crystal; symmetry; observed; functional; result
RbC3O3N7; Pca2_1; -; r2SCAN shifted to the HSE06 gap; "refractive index for 589 nm light polarised parallel to the a-axis 1.80; refractive index n along [010] at λ = 589 nm 1.85; index of refraction along c at a wavelength of 589 nm 1.70"
monobasic potassium phosphate (KH2PO4); P-1; -; r2SCAN shifted to the HSE06 gap; "589 nm refractive index along an indicatrix axis inclined at 27° to a 1.49; refractive index (589 nm, 46° from c) 1.52; refractive index (589 nm, 44° from c) 1.55"
C14H14BrFO; P1; -; r2SCAN+rVV10 shifted to the HSE06 gap; "589 nm refractive index along an indicatrix axis inclined at 52° to a 1.62; refractive index (589 nm, 26° from c) 1.80; refractive index at 589 nm in a direction 35° from the b axis 2.01"
CsAlBP2O9H; P2_1/c; -; r2SCAN shifted to the HSE06 gap; "refractive index n along [010] at λ = 589 nm 1.58; 589 nm refractive index along an indicatrix axis inclined at 51° to a 1.58; refractive index (589 nm, 36° from c) 1.59"
sodium nickel oxide (Na5Ni6O12); P1; -; r2SCAN+U shifted to the HSE06 gap; "refractive index at 589 nm in a direction 41° from the b axis 2.24; 589 nm refractive index along an indicatrix axis inclined at 17° to a 2.85; refractive index (589 nm, 44° from c) 2.90"
H2S; I41/acd; H2S (Pbcm): refractive index = 1.633 (film, at 670 nm, 80 K, two-angle laser interferometry); r2SCAN+rVV10 shifted to the HSE06 gap; "n⊥c (λ = 589 nm) 1.63; index of refraction along c at a wavelength of 589 nm 1.71"
manganese thiophosphate (MnPS3); R-3; -; r2SCAN+rVV10 shifted to the HSE06 gap; "n⊥c (λ = 589 nm) 2.69; index of refraction along c at a wavelength of 589 nm 2.32"
barium yttrium oxide (Ba3Y2O6); I4/mmm; -; r2SCAN shifted to the HSE06 gap; "n⊥c (λ = 589 nm) 1.93; index of refraction along c at a wavelength of 589 nm 2.01"
NaTlB2H8; R-3m; -; r2SCAN shifted to the HSE06 gap; "n⊥c (λ = 589 nm) 1.80; index of refraction along c at a wavelength of 589 nm 1.81"
CaMnF4; P4/nbm; -; r2SCAN+U shifted to the HSE06 gap; "n⊥c (λ = 589 nm) 1.50; index of refraction along c at a wavelength of 589 nm 1.51"
BaCaHgP2; Cmc21; -; r2SCAN+rVV10 shifted to the HSE06 gap; "refractive index for 589 nm light polarised parallel to the a-axis 3.85; refractive index n along [010] at λ = 589 nm 3.91; index of refraction along c at a wavelength of 589 nm 3.60"
RaGeF6; R-3; -; r2SCAN shifted to the HSE06 gap; "n⊥c (λ = 589 nm) 1.50; index of refraction along c at a wavelength of 589 nm 1.52"
calcium nickel nitride (Ca6NiN5); P6_3/mcm; -; r2SCAN shifted to the HSE06 gap; "n⊥c (λ = 589 nm) 3.03; index of refraction along c at a wavelength of 589 nm 2.39"
K3UO2F5; I41/a; -; r2SCAN shifted to the HSE06 gap; "n⊥c (λ = 589 nm) 1.57; index of refraction along c at a wavelength of 589 nm 1.51"
C16H14F2N2O2; P-1; -; r2SCAN+rVV10 shifted to the HSE06 gap; "refractive index at 589 nm in a direction 30° from the b axis 1.69; 589 nm refractive index along an indicatrix axis inclined at 26° to a 1.72; refractive index (589 nm, 30° from c) 1.94"
gallium titanium oxide (Ga4TiO8); C2/m; -; r2SCAN shifted to the HSE06 gap; "589 nm refractive index along an indicatrix axis inclined at 10° to a 1.92; refractive index n along [010] at λ = 589 nm 2.00; refractive index (589 nm, 45° from c) 2.02"
BaCoCO3F2; P6_3; -; r2SCAN+U shifted to the HSE06 gap; "n⊥c (λ = 589 nm) 1.73; index of refraction along c at a wavelength of 589 nm 1.62"
silver niobium sulfide (Ag7NbS6); P1; -; r2SCAN shifted to the HSE06 gap; "refractive index at 589 nm in a direction 59° from the b axis 3.21; refractive index at 589 nm in a direction 42° from the b axis 3.29; 589 nm refractive index along an indicatrix axis inclined at 15° to a 3.39"
cesium lanthanum yttrium selenide (Cs3La2YSe6); C2/m; -; r2SCAN+rVV10 shifted to the HSE06 gap; "index of refraction at 589 nm for light polarized perpendicular to the ab-plane 2.31; refractive index n along [010] at λ = 589 nm 2.42; refractive index for 589 nm light polarised parallel to the a-axis 2.42"
potassium lithium lutetium arsenide (K2LiLuAs2); Ibam; -; r2SCAN+rVV10 shifted to the HSE06 gap; "refractive index for 589 nm light polarised parallel to the a-axis 2.69; refractive index n along [010] at λ = 589 nm 2.60; index of refraction along c at a wavelength of 589 nm 2.89"
OsTl2Br4F2; C2/m; -; r2SCAN+rVV10 shifted to the HSE06 gap; "refractive index (589 nm, 48° from c) 2.19; refractive index n along [010] at λ = 589 nm 2.47; 589 nm refractive index along an indicatrix axis inclined at 38° to a 2.66"
rubidium lead titanium oxide (Rb2Pb2Ti2O7); P-3m1; -; r2SCAN shifted to the HSE06 gap+SOC; "n⊥c (λ = 589 nm) 2.02; index of refraction along c at a wavelength of 589 nm 1.91"
Li3MnP2O8; C2/c; -; r2SCAN+U shifted to the HSE06 gap; "refractive index (589 nm, 8° from c) 1.69; refractive index n along [010] at λ = 589 nm 1.74; refractive index at 589 nm nearly normal to the bc plane 1.81"
Ca2AsO4Cl; Pbcm; -; r2SCAN shifted to the HSE06 gap; "refractive index for 589 nm light polarised parallel to the a-axis 1.77; refractive index n along [010] at λ = 589 nm 1.74; index of refraction along c at a wavelength of 589 nm 1.77"